Q: What does LAK give for Al1 Mo2 W1 in P4$_2$/mmc (remark: doubtful: it includes the strain energy of another functional's geometry)?
A: The formation energy is -0.2 eV per atom.

Task: estimate the MACE-MPA-0 (machine-learned potential) result for HfTi3CN2 in Imm2.
Answer: formation energy -1.3 eV per atom

As measured, KNbO3 (orthorhombic perovskite, Amm2) has a formation enthalpy of -1336 kJ/mol (powder, 298 K, oxide melt solution calorimetry with thermochemical cycle).
Q: What does r2SCANh give for rhombohedral perovskite potassium niobate?
A: The formation energy is -2.8 eV per atom.

Task: estimate the r2SCAN+U result for F2 Fe2 O1 in C2/c.
Answer: formation energy -2.1 eV per atom

Q: What does mBEEF give for TiPdAg2 in Pmmn (remark: doubtful: it includes the strain energy of another functional's geometry)?
A: The formation energy is -0.2 eV per atom.

Q: What does r2SCAN+rVV10 give for ScOI (scandium oxyiodide) in C2/m?
A: The formation energy is -2.8 eV per atom.

Task: estimate the PET-OMat-S+D3(BJ) (machine-learned potential) result for Bi2S2Se in R-3m.
Answer: formation energy -0.4 eV per atom

Task: estimate the PBEsol result for B3 N1 P2 in P3m1.
Answer: formation energy -0.3 eV per atom

Task: estimate the PET-OMAD-S (machine-learned potential) result for La3 N1 Se1 Te1 in P2$_1$/m.
Answer: formation energy -1.5 eV per atom

Q: What does vdW-DF3-opt1 give for Ca2 Cu1 La1 in P4mm (remark: doubtful: it includes the strain energy of another functional's geometry)?
A: The formation energy is 0.0 eV per atom.

Q: What does r2SCAN give for Mg1 O1 Y3 in Pm$\bar{3}$m?
A: The formation energy is -1.3 eV per atom.

Task: estimate the BLYP result for Li1 Ni1 Sc1 Si1 in F$\bar{4}$3m.
Answer: formation energy -0.6 eV per atom

Q: What does r2SCAN+rVV10 give for Ba1 La2 Te3 in P$\bar{3}$m1?
A: The formation energy is -1.9 eV per atom.

Task: estimate the N12 result for LuGe (lutetium monogermanide) in Cmcm.
Answer: formation energy -0.9 eV per atom

Q: What does RPA@PBEsol give for Al1 Co1 Fe1 in I4mm (remark: doubtful: it includes the strain energy of another functional's geometry)?
A: The formation energy is -0.2 eV per atom.

Task: estimate the r2SCAN+rVV10 result for K3 Nb1 S2 Te2 in Fmm2.
Answer: formation energy -1.2 eV per atom